WPN (P63mc, hexagonal) (start: r²SCAN) was studied in G0W0@r2SCAN, where its lowest direct QP gap from one-shot GW starting from r2SCAN equals 1.71 eV and its energy difference between the lowest direct and fundamental quasiparticle gaps (G₀W₀, r²SCAN starting point) equals 0.25 eV.
Experiment gives BaSnO3 (Pm-3m) a smallest direct gap of 3.1 eV (cubic perovskite, single crystal, optical transmission). cubic BaSnO3 (Pm-3m, cubic) (start: r²SCAN) was studied in G0W0@r2SCAN, where its lowest direct QP gap from one-shot GW starting from r2SCAN equals 3.43 eV and its energy difference between the lowest direct and fundamental quasiparticle gaps (G₀W₀, r²SCAN starting point) equals 0.46 eV.